La2O2(SeO3) [No. 7] by r2SCAN meta-GGA → powder d_eff 0.67 pm/V, largest nonlinear optical coefficient d with fundamental and second harmonic polarised in the same direction 0.94 pm/V, Miller coefficient 0.035 pm/V
SiS2 [No. 24] by r2SCAN meta-GGA → bulk modulus B0 36 GPa
ZrGeO4 [No. 141] by rigid-ion Morse (force field) → c44 46.72 GPa, highest Γ-point phonon frequency of the simulation cell 1042 cm^-1, polycrystalline Poisson's ratio ν (Hill average) 0.358, polycrystalline longitudinal elastic wave velocity vl 7.878 km/s, aggregate shear-wave velocity VS 3.706 km/s, θD from elastic constants 545.3 K
BaLaCuTiO6 [P4/mmm] by r²SCAN+U → net magnetic moment μ 0.00 Bohr magnetons per atom
C30H37NO6 [No. 1] by r²SCAN+rVV10 → effective mass mn* for electrons 6° away from [1−10] 7.9 m0, effective mass of electrons at an angle of 9° to the normal of the ab plane 48 m0
Mn5Si3-type Ti5Si3(10-10) on top of orthorhombic ZnSiN2(010) by r²SCAN+rVV10 (remark: this method failed a lab check: work of separation) → ideal work of separation 3.09 J m⁻²
Lu4B3C4 [No. 10] by DFT (PBEsol) → DOS within ~0.4 eV of EF 0.220 states/eV per atom
Sn3As4 [No. 215] by r²SCAN+rVV10 → main component Vzz of the EFG tensor at Sn 1.58 ×10²¹ V/m², (Vxx − Vyy)/Vzz at the Sn site 0.00, main component Vzz of the EFG tensor at As -4.77 ×10²¹ V/m², (Vxx − Vyy)/Vzz at the As site 0.00, absolute value of the nuclear quadrupole coupling constant of arsenic 35.9 MHz, highest-frequency As NQR line 17.9 MHz
Sr5Ti2N6 [No. 2] by r2SCAN meta-GGA → effective mass mn* for electrons 16° away from [1−1−1] 0.53 m0, effective mass mn* for electrons 3° away from [1−11] 0.66 m0, electron effective mass at 29° from the normal to the bc plane 0.80 m0
Ti2Pd2InGa [No. 187], V_In^0, 36 atoms per supercell by HISS → DOS within ~0.4 eV of EF 0.425 states/eV per atom
BaIrTeO6 [No. 149] by r2SCAN meta-GGA → Ba 5p orbital occupancy per atom 5.9, occupied Ba 5p band centre relative to the VBM -11.73 eV, Ir 5d orbital occupancy per atom 6.7, occupied Ir 5d band centre relative to the VBM -3.36 eV, Te 5s orbital occupancy per atom 0.8, occupied Te 5s band centre relative to the VBM -10.44 eV
chalcopyrite CuAlTe2(110)/cubic CdS(110) heterojunction by r²SCAN+rVV10 (remark: this method missed its lab check) → Ec(film) - Ec(substrate) 1.69 eV
NiTiO3 [No. 155], (0001) biaxial strain, ε = -1.5% by r2SCAN meta-GGA (remark: not the ground state) → volume 9.8 A^3/atom; vs experimental value: unstrained NiTiO3 (R-3): volume = 10.11 Å³/atom (diffraction)
SnSiP2 [No. 8] by r²SCAN+D3(BJ) → ΔHf -0.04 eV/atom
tetragonal Ta2Ni(110) on top of hexagonal MgB2(10-11) by r²SCAN+rVV10 → ideal work of separation 4.46 J m⁻², minimum atom–atom distance between film and substrate 2.21 Å, contact potential difference Φ(film) − Φ(substrate) 0.38 eV
AlB2-type CrB2 [No. 191], temperature: 300 K by r2SCAN meta-GGA → third- to second-order force ratio F3/F2 in percent at classical thermal displacements 14, % of heat-carrying phonon scattering from 4ph processes 5, Wigner coherence term as a percentage of total κL 0.00
Ga4BN4As [No. 160], under an applied pressure of 1 GPa by r2SCAN meta-GGA → unit-cell parameter a 3.012 Å, unit cell dimension c 47.84 Å, volumetric mass density 5.576 g/cc, mean nearest-neighbour (NN) spacing 1.869 Å
Sr2Pd4GeBi3 [No. 115] by r2SCAN meta-GGA → ρ × λ (worst axis) 34.8 ×10⁻¹⁶ Ω m²
Mg3In [No. 139] by r2SCAN meta-GGA → unscreened Drude plasma energy 8.02 eV, minimum unscreened ħω_p over polarizations 7.95 eV, first (lowest) plasmon energy 11.31 eV, Q_LSP (−ε′/ε″) at 633 nm 2.2, solar absorptance αs (opaque) 14 %, visible light transmittance of a 10 nm film 19 %
La2MgZn4Ga3 [No. 115], (001) surface plane, terminated by La over Ga and, on the other side, terminated by Zn over MgGa by r2SCAN meta-GGA → average surface energy of the two slab faces 1.24 J m⁻², average of the principal surface stresses (mean of both faces, tension positive) -0.1 N/m
TaMoRu3Ir3 [No. 187] by OFR2 → ΔHf -0.36 eV/atom
InZrBr5 [No. 15] by r²SCAN+rVV10 → average In Bader charge 0.80 e, average Zr Bader charge 2.24 e, average Br Bader charge -0.61 e
SrAlB3O7 [No. 67], hole-type charge carriers by r²SCAN + SOC → peak thermoelectric power factor per relaxation time at 300 K 19 ×10¹⁰ W/(m K² s), peak thermoelectric power factor per relaxation time at 600 K 34 ×10¹⁰ W/(m K² s), peak thermoelectric power factor per relaxation time at 900 K 37 ×10¹⁰ W/(m K² s)
V2CAs [No. 194], (10-10) surface plane, terminated by As (out of V2As) over 2 V (out of V2As) and 2 C by r2SCAN meta-GGA → WF 4.67 eV